We ran PBEsol + SOC on ZrTa₂Al₄ (space group I4/mmm) and found that its Drude plasma energy is 1.8 eV, its root mean square electron velocity on the Fermi surface is 0.32 ×10⁶ m/s, its ħω_ln is 18 meV, its root-mean-square phonon energy ħω_2 weighted by electron–phonon coupling is 22 meV, its λ⟨ω²⟩ is 69 meV² and its energy below which phonons contribute 50% of the EPC constant λ is 15 meV.
When Zr₆CoAs₂ (space group P6̄2m) is calculated with r²SCAN, the Drude plasma energy is 3.3 eV, the root mean square electron velocity on the Fermi surface is 0.33 ×10⁶ m/s, the total density of states at EF (spin up + spin down) is 0.73 per eV per atom, the λ is 0.52, the transport e-ph coupling strength (λtr) is 0.57 and the phonon energy ħω where cumulative λtr(ω) reaches λtr/2 is 16 meV.
We ran r²SCAN on Hf4BN3 (space group Pm-3m) and found that its Drude plasma energy is 5.8 eV, its root mean square electron velocity on the Fermi surface is 0.77 ×10⁶ m/s, its ħω_ln is 26 meV, its root-mean-square phonon energy ħω_2 weighted by electron–phonon coupling is 41 meV, its λ⟨ω²⟩ is 1000 meV² and its energy below which phonons contribute 50% of the EPC constant λ is 20 meV.
We ran r²SCAN on Mg₂Ga (space group P6̄2c) and found that its Drude plasma frequency in the a direction is 3.8 eV and its ħω_p,c is 5.0 eV.
When Zr6N (space group P-31m) is calculated with r²SCAN, the Drude plasma frequency in the a direction is 2.4 eV and the ħω_p,c is 2.7 eV.
We ran r²SCAN on D022 TaNi₃ and found that its Drude plasma energy is 4.3 eV, its root mean square electron velocity on the Fermi surface is 0.49 ×10⁶ m/s, its ħω_ln is 20 meV, its root-mean-square phonon energy ħω_2 weighted by electron–phonon coupling is 22 meV, its λ⟨ω²⟩ is 79 meV² and its energy below which phonons contribute 50% of the EPC constant λ is 22 meV.
We ran r²SCAN on TiGe (space group Pnma) and found that its Drude plasma energy is 2.0 eV, its root mean square electron velocity on the Fermi surface is 0.36 ×10⁶ m/s, its ħω_ln is 22 meV, its root-mean-square phonon energy ħω_2 weighted by electron–phonon coupling is 26 meV, its λ⟨ω²⟩ is 73 meV² and its energy below which phonons contribute 50% of the EPC constant λ is 24 meV.
When ThCu₂Si₂ (space group I4/mmm) is calculated with r²SCAN, the Drude plasma energy is 3.7 eV, the root mean square electron velocity on the Fermi surface is 0.57 ×10⁶ m/s, the ħω_ln is 16 meV, the root-mean-square phonon energy ħω_2 weighted by electron–phonon coupling is 23 meV, the λ⟨ω²⟩ is 160 meV² and the energy below which phonons contribute 50% of the EPC constant λ is 13 meV.
When Fe₄Ni₅ (space group I4/mmm) is calculated with PBEsol, the spin-resolved plasma frequency (majority channel) is 5.2 eV, the majority-spin electronic density of states N_↑(EF) is 0.16 per eV per atom, the e–ph coupling parameter λ_maj of majority-spin electrons is 0.076, the transport EPC parameter in the majority spin channel is 0.07, the ħω_p (minority spin) is 2.0 eV and the N(EF) for minority spin is 0.92 per eV per atom.
When Sr₃In₁₁ (space group Immm) is calculated with r²SCAN, the Drude plasma energy is 4.3 eV, the root mean square electron velocity on the Fermi surface is 0.75 ×10⁶ m/s, the total density of states at EF (spin up + spin down) is 0.36 per eV per atom, the λ is 0.58, the transport e-ph coupling strength (λtr) is 0.58 and the phonon energy ħω where cumulative λtr(ω) reaches λtr/2 is 6.6 meV.
When SmRhSn (space group P6̄2m) is calculated with r²SCAN, the Drude plasma energy is 3.3 eV, the root mean square electron velocity on the Fermi surface is 0.31 ×10⁶ m/s, the ħω_ln is 10 meV, the root-mean-square phonon energy ħω_2 weighted by electron–phonon coupling is 13 meV, the λ⟨ω²⟩ is 140 meV² and the energy below which phonons contribute 50% of the EPC constant λ is 12 meV.
When ThRh (space group Cmcm) is calculated with r²SCAN, the Drude plasma energy is 5.5 eV, the root mean square electron velocity on the Fermi surface is 0.66 ×10⁶ m/s, the ħω_ln is 8.9 meV, the root-mean-square phonon energy ħω_2 weighted by electron–phonon coupling is 11 meV, the λ⟨ω²⟩ is 41 meV² and the energy below which phonons contribute 50% of the EPC constant λ is 9.4 meV.
We ran PBEsol + SOC on In₃Te₄ (space group R3̄m) and found that its Drude plasma energy is 3.2 eV, its root mean square electron velocity on the Fermi surface is 0.75 ×10⁶ m/s, its total density of states at EF (spin up + spin down) is 0.21 per eV per atom, its λ is 0.42, its transport e-ph coupling strength (λtr) is 0.48 and its phonon energy ħω where cumulative λtr(ω) reaches λtr/2 is 6.8 meV.
We ran PBEsol + SOC on Ta₄Nb₄Ru (space group I4/mmm) and found that its Drude plasma frequency in the a direction is 4.8 eV and its ħω_p,c is 6.9 eV.
When rock salt hafnium nitride is calculated with PBEsol + SOC, the Drude plasma energy is 9.2 eV, the root mean square electron velocity on the Fermi surface is 1.11 ×10⁶ m/s, the total density of states at EF (spin up + spin down) is 0.30 per eV per atom, the λ is 0.72, the transport e-ph coupling strength (λtr) is 0.95 and the phonon energy ħω where cumulative λtr(ω) reaches λtr/2 is 19 meV. In experiments on HfN (Fm-3m), the plasma energy is 8.01 eV (film, 295 K, Drude-Lorentz fit to published optical spectra).
When TiP-type HfAs is calculated with r²SCAN, the Drude plasma energy is 3.1 eV, the root mean square electron velocity on the Fermi surface is 0.48 ×10⁶ m/s, the ħω_ln is 13 meV, the root-mean-square phonon energy ħω_2 weighted by electron–phonon coupling is 16 meV, the λ⟨ω²⟩ is 72 meV² and the energy below which phonons contribute 50% of the EPC constant λ is 13 meV.